{"formula": "ScVRu2", "sg": "Fm-3m", "xc": "r²SCAN", "calculated energy gap [eV]": 0.00}
{"formula": "Ba4SbCl5", "sg": "Immm", "xc": "r²SCAN", "lowest optical phonon frequency at Γ (imaginary shown as negative) [cm^-1]": 40.29, "one-third of the trace of the high-frequency dielectric tensor": 3.691, "orientationally averaged refractive index in the long-wavelength limit": 1.921}
{"formula": "CrPS4", "sg": "P-1", "xc": "r2SCAN+rVV10 shifted to the HSE06 gap", "calculated optical absorption onset relative to E_g [eV]": 0.30, "energy at which direct absorption first reaches 10 per micrometre [eV]": 3.05, "direct-transition absorption coefficient α(589 nm) [per μm]": 0.00, "ideal solar cell efficiency η (thickness L = 0.5 μm, direct absorption) [%]": 8.5}
{"formula": "Ge0.625Fe0.375Se2", "sg": "I-42d", "case": "random solid solution", "xc": "r2SCAN+rVV10", "average magnitude of the local Fe spin moment (atomic spheres) [Bohr magnetons]": 3.13}
{"formula": "lithium peroxide (LiO)", "sg": "P-6m2", "xc": "PBE0", "calculated energy gap [eV]": 4.62, "lab value": "LiO (P63/mmc): optical gap = 3.0 eV (powder, 295 K, UV/Vis diffuse reflectance)"}
{"formula": "RbAgHgSe2", "sg": "C2/m", "xc": "r2SCAN+rVV10", "mean Rb Bader volume [Å3]": 28.8, "mean Ag Bader volume [Å3]": 21.0, "mean Hg Bader volume [Å3]": 26.5, "mean Se Bader volume [Å3]": 33.4}
{"formula": "Pb2HgO2Cl2", "sg": "C2/m", "xc": "r2SCAN+rVV10", "lead electric field gradient (V_zz) [×10²¹ V/m²]": 28.7, "asymmetry parameter η of the Pb EFG tensor": 0.84, "oxygen electric field gradient (V_zz) [×10²¹ V/m²]": 7.67, "asymmetry parameter η of the O EFG tensor": 0.07, "magnitude of the O quadrupole coupling constant [MHz]": 4.75, "highest pure quadrupole resonance frequency of oxygen [MHz]": 1.42}
{"formula": "Sm3Ni2B2N3", "sg": "I4/mmm", "xc": "r²SCAN", "enthalpy of formation [eV/atom]": -1.27}
{"formula": "Sn6H16O4P2", "sg": "P-1", "xc": "r2SCAN+D3(BJ)", "effective mass of electrons [mₑ]": 0.56}
{"formula": "TaFeCoSn", "sg": "F-43m", "xc": "r²SCAN", "position of the reflectivity dip [nm]": 520, "dip reflectivity R_dip [%]": 51}
{"formula": "Nb11W", "sg": "Immm", "xc": "r²SCAN", "optical dielectric constant (real part, 633 nm)": -3.2, "Im(ε) at 633 nm": 20}
{"formula": "CaUSi4", "sg": "Pmma", "case": "2 + 2 superlattice", "xc": "mTASK", "remark": "not the ground state", "DOS within ~0.4 eV of E_F [states/eV per atom]": 0.710, "spin polarisation of the electronic states near the Fermi level [%]": 32.72, "maximum site-projected spin moment [Bohr magnetons]": 2.310}
{"formula": "Rb2NaAsF6", "sg": "Fm-3m", "xc": "r2SCAN+SOC", "spin splitting of the valence band [meV]": 0.00, "valence-band spin-splitting coefficient α [eV Å]": 0.00, "conduction-band spin splitting [meV]": 0.00, "linear spin-splitting coefficient of the conduction band [eV Å]": 0.00}
{"formula": "HfZrInC", "sg": "R3m", "xc": "r²SCAN", "hafnium electric field gradient (V_zz) [×10²¹ V/m²]": 13.5, "asymmetry parameter η of the Hf EFG tensor": 0.00, "magnitude of the Hf quadrupole coupling constant [MHz]": 1103, "highest pure quadrupole resonance frequency of hafnium [MHz]": 236, "zirconium electric field gradient (V_zz) [×10²¹ V/m²]": 3.85, "asymmetry parameter η of the Zr EFG tensor": 0.00}
{"formula": "wurtzite-stannite copper zinc germanium sulfide", "xc": "r2SCAN+SOC", "remark": "The undoped crystal's own electrons and holes change the coefficient by 10 μV/K or more up to 10¹⁸ per cm³ at 900 K, and the second set's often at heavier doping and lower temperature too. Those values hang on the gap, and on giving electrons and holes the same relaxation time. r2SCAN usually makes a gap too narrow. HSE06 gives these bands a gap of 1.77 eV", "intrinsic thermopower at 600 K with a scattering rate proportional to the density of states [μV/K]": -754, "intrinsic thermopower at 900 K with a scattering rate proportional to the density of states [μV/K]": -501}
{"formula": "BaSrZn2O2Se2", "sg": "P3m1", "case": "Li on Sr's site, in the growth that favours it most", "xc": "r2SCAN with HSE06 band edges", "remark": "further charges may be stable", "midgap formation energy [eV]": 1.25}